LaScO3 (P-6m2), at 3 GPa
functional: B3LYP
calculated smallest direct gap: 3.776 eV
measured: LaScO3 (Pnma) at ambient pressure: band gap 6.0 eV (onset of optical conductivity)

Cd$_{2}$HgS$_{3}$ (P3m1)
functional: LDA (VWN)
calculated band gap: 0.2 eV

Te$_{6}$O$_{11}$Cl$_{2}$ (Cmcm)
functional: r2SCAN+rVV10
volume: 16 Å³/atom
measured: Te6O11Cl2 (P21/m): volume 16.12 Å³/atom (diffraction)

HgO (P6$_{3}$/mmc)
functional: r2SCAN+rVV10
density: 12.89 g/cm³
energy above competing phases: 182 meV/atom
cohesive energy: 2.06 eV/atom
states at Fermi level: 0.28 per eV per atom
measured: HgO (Pnma): cohesive energy 401.32 kJ/mol (enthalpy of atomisation at 298 K); HgO (red, orthorhombic, Pnma): density 11.1 g/cm³ (298 K)

HgNa$_{2}$O$_{2}$ (I4/mmm), biaxially strained by -4.5% in the (001) plane
functional: DFT-PBEsol
volume: 14 Å³/atom
measured: unstrained HgNa2O2 (I4/mmm): volume 15.49 Å³/atom (diffraction)

β-AgI (P63mc)
functional: optB88-vdW
calculated band gap: 1.3 eV
measured: band gap 2.8 eV (wurtzite, 300 K)

Ga2AlP2N (Cm)
functional: DFT-PBEsol
volume: 17 Å³/atom

AlBeF$_{5}$ (P321)
functional: r2SCAN+rVV10
lowest optical vibration at Γ: 96 cm⁻¹
highest vibration at Γ, with the longitudinal shift: 979 cm⁻¹

Re (Fm-3m)
functional: PET-OMAD-S (machine-learned potential)
longitudinal speed of sound in a polycrystal: 5.158 km/s
transverse speed of sound in a polycrystal: 2.632 km/s
elastic Debye temperature: 359.2 K
measured: Re (P63/mmc): longitudinal speed of sound 5.3 km/s (polycrystal), transverse speed of sound 2.89 km/s (polycrystal), Debye temperature 416 K (calorimetric)

defect chalcopyrite In$_{2}$HgTe$_{4}$ (I-4)
functional: r2SCAN+rVV10
volume: 35 Å³/atom
measured: volume 33.81 Å³/atom (diffraction)

CsFeC$_{3}$N$_{3}$(311) surface (Fm-3m), spin polarization neglected
functional: r2SCAN+rVV10
remark: may be polar
surface energy: 1.2 J/m2

Ca2Mg2WSb2O12 (C2/m), temperature: 300
functional: DFT-r2SCAN
share of the heat-carrying phonons' scattering that is by four-phonon collisions at 300 K by the Boltzmann equation in r2SCAN: 4 %
free path beyond which half of the heat is carried at 300 K by the Boltzmann equation in r2SCAN: 28.9 nm

rock-salt TaC (Fm-3m), biaxially strained by +1% in the (001) plane
functional: DFT-r2SCAN
volume: 11 Å³/atom
measured: unstrained TaC (Fm-3m): volume 11.04 Å³/atom (diffraction)

Ru$_{2}$CeC$_{2}$ (Fddd)
functional: DFT-r2SCAN
largest atomic moment: 0.84 μB
magnetisation: 0.00 T
size of the spin polarisation at Fermi level: 0.0 %
lead of parallel spins over the best other order: -11 meV per magnetic atom

Ag3TeI (Pc)
functional: r2SCAN+rVV10
density: 7.32 g/cm³
energy above competing phases: 28 meV/atom
cohesive energy: 2.82 eV/atom

Fe$_{2}$BaNaO$_{6}$ (C2/m)
functional: DFT-r2SCAN
formation energy: -1.8 eV/atom

PdNa$_{2}$Sb (F-43m)
functional: DFT-r2SCAN
density: 5.70 g/cm³
cohesive energy: 2.60 eV/atom
states at Fermi level: 0.47 per eV per atom

InPt$_{2}$Na (Fm-3m)
functional: DFT-r2SCAN
calculated band gap: 0.0 eV

ordered Cs$_{2}$Te$_{2.5}$Se$_{0.5}$ (Cm)
functional: MACE-MPA-0 (machine-learned potential)
remark: doubtful: it relaxed to a cell whose proportions differ from the given one's by over 8%
volume: 49 Å³/atom

niccolite (NiAs), 4 GPa
functional: PET-OMAD-S (machine-learned potential)
bulk modulus: 159 GPa

Ga$_{3}$Rh (Cmcm)
functional: DFT-r2SCAN
formation energy: -0.4 eV/atom
measured: Ga3Rh (P42/mnm): formation enthalpy -179.6 kJ/mol (powder, high-temperature direct synthesis calorimetry)

Th$_{3}$ON$_{2}$Te$_{3}$ (I4/mmm)
functional: r2SCAN+rVV10
density: 9.00 g/cm³
cohesive energy: 6.44 eV/atom
states at Fermi level: 0.319 per eV per atom

AlB$_{3}$N$_{4}$ (P-4m2), biaxially strained by -2.25% in the (100) plane
functional: GFN1-xTB (tight binding)
energy relative to the unstrained cell: 16.26 meV/atom
mean in-plane stress, positive in tension: -16.74 GPa

antifluorite Na$_{2}$Se (Fm-3m), biaxially strained by +0.5% in the (111) plane
functional: DFT-PBEsol
calculated band gap: 2.0 eV